Simulation summary

Within LDA, CdCN₂ (cadmium cyanamide) in R3̄m (remark: doubtful) is found to have a directionally averaged hole effective mass (harmonic mean) of 0.770 m0.
Within PBE0@PBE, RbYTe₂ in R3̄m is found to have a calculated direct band gap of 3.660 eV.
Within MACE-MPA-0+D3(BJ) (machine-learned potential), a 2D form of ordered In₀.₅Ga₀.₅S₀.₅Se₀.₅ in R3m (1 ML) is found to have a cleavage energy of 0.34 J/m².
Within r²SCAN+rVV10, NaCu₃TiSe₄ in P4̄3m is found to have a mean atomic volume of 22.0 Å³ per atom.
Within GGA-PBE, rhombohedral indium(III) oxide (+1% equibiaxial strain in (0001)) (remark: doubtful) is found to have an average electronic part of the relative permittivity of 5.409 and a directionally averaged long-wavelength refractive index of 2.326. In the lab, unstrained In2O3 (Ia-3) shows an electronic permittivity of 4.08 (single crystal) and a refractive index of 2.093 (at 589.3 nm, minimum-deviation prism).
RbBe₂PS in I4mm was studied in derived from G0W0 with the Bethe-Salpeter equation (from r²SCAN), where its calculated optical bandgap mismatch relative to a target of 3.1 eV equals 0.06 eV.
Within GGA-PBE, InAlNSb in P3m1 is found to have a mean atomic volume of 22.1 Å³ per atom.
Within r²SCAN, Rb₃Hg₄F₁₂ in Im3̄m is found to have a ρ of 5.98 g/cm3, a decomposition energy ΔEd (compound minus competing phases) of -3 meV per atom, a cohesive energy per atom of 2.77 eV/atom and an electronic density of states at the Fermi level N(EF) of 0.27 per eV per atom.
Within GW (G0W0@r²SCAN), KF in Fm-3m (start: r²SCAN) is found to have a calculated band gap of 10.78 eV. In experiments on it, the band gap is 10.7 eV (rocksalt).
LaHg₂F₇ in Imm2 was studied in r²SCAN, where its formation energy equals -2.70 eV/atom.
Within r²SCAN, Cs₄CuO₄ in P4̄3m is found to have a calculated band gap of 1.14 eV.
Within GGA-PBE, rock salt scandium arsenide is found to have a ρ of 4.83 g/cm3, a decomposition energy ΔEd (compound minus competing phases) of -403 meV per atom, a cohesive energy per atom of 4.93 eV/atom and an electronic density of states at the Fermi level N(EF) of 0.14 per eV per atom. As measured, it has a cohesive energy of 945 kJ/mol, or 4.9 eV per atom (heats of formation).
Within r²SCAN, Cs₂LiAl₃F₁₂ in R3̄m is found to have a total magnetic moment per atom of 0.00 μB per atom.
Within r²SCAN, CaGa₃ in Pm3̄m is found to have a total magnetic moment per atom of 0.00 μB per atom.
Within r²SCAN, Na₂MgGeO₄ in C222₁ is found to have a position of the strongest Raman peak of 790 cm⁻¹, a Raman scattering efficiency of the strongest peak above 50 cm⁻¹ of 37.3 10⁻⁹ per cm and steradian, a total Raman efficiency S_tot for shifts above 50 cm⁻¹ without LO lines of 100.3 10⁻⁹ per cm and steradian, a Raman peak area ratio A_strongest/A_total for non-LO modes above 50 cm⁻¹ of 37 % and a highest zone-centre vibrational wavenumber excluding the longitudinal-optical (LO) shift of 796 cm⁻¹.
ZrV2 in P63/mmc (no spin) was studied in r²SCAN, where its calculated band gap equals 0.00 eV. Experiment gives ZrV2 (Fd-3m) a band gap of 0 eV (a metal, no gap).
MgPb₂Br₆ in P3̄1m was studied in GGA-PBEsol, where its εs equals 16.1.
Within r²SCAN, YMgPS in P3m1 is found to have a ρ of 3.13 g/cm3, a decomposition energy ΔEd (compound minus competing phases) of 91 meV per atom and a cohesive energy per atom of 4.73 eV/atom.
Within r²SCAN, LiMnGaAs₂ in P4̄m2 is found to have a ρ of 4.43 g/cm3 and a cohesive energy per atom of 3.18 eV/atom.
TaCo₃B₂ in Cmmm (treated as non-magnetic) was studied in GGA-PBE, where its B0 equals 287 GPa.
parascandolaite (potassium magnesium trifluoride) was studied in GW (G0W0@PBEsol), where its calculated direct band gap equals 11.72 eV.
Within GGA-PBEsol, CuZn₃O₄ in Imm2 is found to have a ρ of 5.988 g/cm3, a mean nearest-neighbour distance of 1.986 Å, an a of 3.421 Å, a unit-cell parameter b of 8.639 Å, a cell length c of 6.074 Å and a mean Cu-site bond distance (CN = 5) of 2.037 Å.
AgNdSe₂ in P4̄2₁m was studied in HSE (remark: 4f levels left out), where its calculated band gap equals 1.79 eV.
cubic BaF2 in Fm-3m (at 5 GPa) was studied in GGA-PBEsol, where its min. optical phonon freq. at Γ (imag. as negative) equals 219.7 cm⁻¹, its mean phonon thermal conductivity κph at a temperature of 300 K equals 16.61 W/mK and its lattice thermal conductivity (κxx + κyy + κzz)/3 at room temperature with one isotope per element equals 16.70 W/mK. In the lab, BaF2 (Fm-3m) at ambient pressure shows a thermal conductivity of 11 W/(m K) (single crystal, 300 K).